First-principles data

Within r2SCAN+rVV10, CsLaVSe4 (P2_1/m) is found to have an E above hull of 62 meV/atom, a cohesion energy of 4.50 eV atom⁻¹ and a mass density of 4.76 g/cm³.

Within r2SCAN with HSE06 band edges, Cu_i in triclinic tungstic oxide (remark: further charges may be stable) is found to have an emission FWHM at 300 K for hole capture in charge state +1 of 0.56 eV.

Within r²SCAN, BaPtGeO6 (P312) is found to have an rms displacement of O along c at 298 K of 0.097 Å and a 298 K rms displacement ⟨u_⊥c²⟩^(1/2) of oxygen atoms of 0.093 Å.

O vacancy in NaRhZrO4 (Imma) (site 8h at 0 0.05 0.25) was studied in HSE, where its E(1+/0) - E_VBM equals 0.41 eV, its E_CBM - E(1+/0) equals 2.67 eV, its E(0/1-) - E_VBM equals 1.69 eV, its E_CBM - E(0/1-) equals 1.39 eV, its E(1-/2-) - E_VBM equals 2.54 eV and its E_CBM - E(1-/2-) equals 0.54 eV.

Within r2SCAN+rVV10, ordered Mg0.5Cd0.25Zn0.25Se (I-42m) is found to have a Mg-projected ⟨ω_ph⟩ of 254 cm-1, a Cd-projected ⟨ω_ph⟩ of 100 cm-1, a Zn-projected ⟨ω_ph⟩ of 143 cm-1 and a Se-projected ⟨ω_ph⟩ of 145 cm-1.

AgSbO3 (silver antimonate) (C2/m) (600 K) was studied in r²SCAN, where its lattice thermal conductivity κ_L in the a direction equals 2.0 W m⁻¹ K⁻¹, its κ_L,b equals 1.5 W m⁻¹ K⁻¹ and its lattice thermal conductivity κ_l in the c direction equals 0.96 W m⁻¹ K⁻¹.

Within r2SCAN + SOC, p-type carriers in AlNb3(PO4)6 (R3) (remark: The holes are so heavy that they may hop rather than move in bands, which the calculation assumes) is found to have a (S²σ/τ)_max at T = 300 K of 6.0 ×10¹⁰ W/(m K² s), a (S²σ/τ)_max at T = 600 K of 6.7 ×10¹⁰ W/(m K² s) and a (S²σ/τ)_max at T = 900 K of 6.0 ×10¹⁰ W/(m K² s).

Within MACE-MPA-0 (machine-learned potential), hexagonal iron germanide (biaxial ε_∥ = +3%, (10-10) plane) (remark: without LO-TO splitting) is found to have a highest-frequency Γ mode without LO–TO splitting of 295 cm-1. In experiments on unstrained FeGe (cubic B20, P213), the highest zone-centre phonon is 290 cm⁻¹ (single crystal, far-infrared reflectivity).

A (100) slab of TaAsO5 (P4/n) (13.3 Å thick) was studied in HSE, where its computed energy gap equals 4.39 eV.

Ni3AuN (P63/mmc) was studied in r²SCAN, where its mass density equals 11.56 g/cm³, its formation energy ΔE_cp relative to the most competing phases equals 101 meV/atom, its cohesion energy equals 4.38 eV atom⁻¹ and its density of states at the Fermi energy equals 0.89 per eV per atom.

Within MACE-MPA-0 (machine-learned potential), YZnSn2 (P4/nmm) (biaxial ε_∥ = -1%, (001) plane) is found to have an energy difference ΔE with respect to the unstrained lattice of 1.772 meV/atom and a mean in-plane stress (negative in compression) of -1.229 GPa.

Within r2SCAN+DMFT at 600 K with a fixed double counting, paramagnetic, with an assumed rate for phonons, V7Pt (Im-3m) (remark: with mostly assumed scattering) is found to have a ρ(T = 600 K) calculated within DMFT of 31 μΩ-cm and a DMFT Seebeck coefficient at 600 K of -12.7 μV/K.

Within r²SCAN, ScPt2Ga (I4/mmm) is found to have an average Sc Bader charge of 1.63 e, an average Pt Bader charge of -1.03 e and an average Ga Bader charge of 0.43 e.

Within r2SCAN+rVV10, MnGe2Se4 (R-3m) is found to have a mean on-site interatomic force constant (IFC) for Mn of 114 N/m, a mean on-site interatomic force constant (IFC) for Ge of 94 N/m and a mean on-site interatomic force constant (IFC) for Se of 92 N/m.

Within r2SCAN+U+rVV10, CsTi2Cl7 (P21/m) (at 300 K) is found to have a 100 × F_cubic/F_harmonic at classical thermal displacements of 21, a % of heat-carrying phonon scattering from 4ph processes of 14 and an off-diagonal contribution to lattice thermal conductivity in percent of 19.

Within HSE, a (100) slab of beta-tellurium dioxide (Pbca) (outermost layer Te, subsurface O, from the bulk band edges) is found to have a surface electron affinity of 2.37 eV.

Within r²SCAN, Ta4RhIr3 (Pmmm) is found to have a ρλ along the worst axis of 7.85 ×10⁻¹⁶ Ω m².

Within r²SCAN, SrLaNi2Ge4 (Amm2) is found to have a reflectance (λ = 450 nm) of 40 %, a reflectance (λ = 550 nm) of 44 %, a reflectance (λ = 633 nm) of 44 % and a reflectance (λ = 650 nm) of 44 %.

Within r2SCAN+rVV10, fcc Au(110) on monoclinic HfS3(001) is found to have a minimum distance across the interface d_min of 2.56 Å and an interface dipole of 0.325 eV.

Within r2SCAN+rVV10, monolayer GaTe on AuIn2(111) is found to have a W_ad (unrelaxed) of 0.345 J/m2, an interfacial separation d_int of 3.03 Å, a work function Φ of the contact of 4.22 eV and a change in E_vac after adding the 2D layer of -0.132 eV.

Within r2SCAN+rVV10, anti-CdCl2-type cesium monoxide is found to have a mass density of 4.89 g/cm³, a formation energy ΔE_cp relative to the most competing phases of -151 meV/atom and a cohesion energy of 2.66 eV atom⁻¹. As measured, it has a density of 4.65 g/cm³ and a cohesive energy of 723 kJ/mol (atomization energy of the solid).

Within r²SCAN, MnNiGa (I4mm) (remark: doubtful) is found to have a lowest zone-center optical phonon frequency (negative if imaginary) of 173.1 cm-1.

hexagonal ZnO(11-20) on olivine-type BeAl2O4(101) was studied in r2SCAN+rVV10, where its work of separation W_sep equals 1.66 J/m2, its minimum distance across the interface d_min equals 1.52 Å and its interface dipole equals 0.69 eV.

Au8GaGe2 (P2/m) was studied in r²SCAN, where its Au 5d projected DOS at the Fermi level (states/eV per Au atom) equals 0.10, its Ga 4s projected DOS at the Fermi level (states/eV per Ga atom) equals 0.14, its Ga 4p projected DOS at the Fermi level (states/eV per Ga atom) equals 0.39, its Ge 4s projected DOS at the Fermi level (states/eV per Ge atom) equals 0.091 and its Ge 4p projected DOS at the Fermi level (states/eV per Ge atom) equals 0.45.

HoMnB4 (Pbam) (double counting: fixed, kelvin: 600) was studied in PBEsol+DMFT at 600 K with a fixed double counting (remark: 4f levels left out), where its magnetic-ion PDOS normalized to the total DOS at the poorer DMFT gap edge (0 when the gap is absent or determined by a wide band) equals 0.00 %.

Within HSE06 with r2SCAN's spin-orbit shift, a bilayer with BN on top of WSi2N4 is found to have a computed energy gap of the bottom layer of 2.73 eV and a computed energy gap of the top layer of 5.65 eV.

Within MACE-MPA-0 (machine-learned potential), Cu3AsS3Se (Cm) is found to have a cell volume per atom of 19.4 Å^3/atom.

Within r²SCAN, SrPdIn (Pnma) is found to have a Sr 4d projected DOS at the Fermi level (states/eV per Sr atom) of 0.39, a Pd 4d projected DOS at the Fermi level (states/eV per Pd atom) of 0.19, an In 5s projected DOS at the Fermi level (states/eV per In atom) of 0.049 and an In 5p projected DOS at the Fermi level (states/eV per In atom) of 0.69.

Within AMSET without the carriers' screening of phonons (r2SCAN's bands fitted to HSE06's, with spin-orbit coupling), MgZn2Se3 (Cmc2_1) (temperature: 900, bands: hse06, carriers: electrons, doping: 19) is found to have an electron mobility at 900 K (AMSET) of 60 cm2/V·s, a second-best-axis μ_n at 900 K computed with AMSET of 57 cm2/V·s, a Fröhlich scattering fraction for electrons in the impurity-free crystal at 900 K of 96 %, a polar optical phonon scattering rate of electrons in the pure crystal at 900 K of 150.7 per ps, an electron drift mobility μ computed using AMSET at a carrier density of 10¹⁹ cm⁻³ and 900 K of 51 cm2/V·s and an AMSET n-type conductivity at 900 K for n = 10¹⁹ cm⁻³ of 81 S/cm.

Si on N's site in MgCN2 (R-3m) (in the growth that favours it most) was studied in r2SCAN with HSE06 band edges (remark: further charges may be stable), where its ΔE_f(q = +3) with the Fermi energy at the VBM equals 3.18 eV, its ΔE_f(q = +2) with the Fermi energy at the VBM equals 4.59 eV, its ΔE_f(q = +1) with the Fermi energy at the VBM equals 5.98 eV, its ΔE_f(q = 0) with the Fermi energy at the VBM equals 7.77 eV and its ΔE_f(q = -1) with the Fermi energy at the VBM equals 11.14 eV.

Na2MnN2 (Ibam) was studied in r²SCAN, where its average QTAIM atomic volume of Na equals 8.9 Å3, its average QTAIM atomic volume of Mn equals 9.3 Å3 and its average QTAIM atomic volume of N equals 18.9 Å3.

Sc2CoAl8 (P4/mmm) was studied in LDA, where its cell volume per atom equals 15.8 Å^3/atom.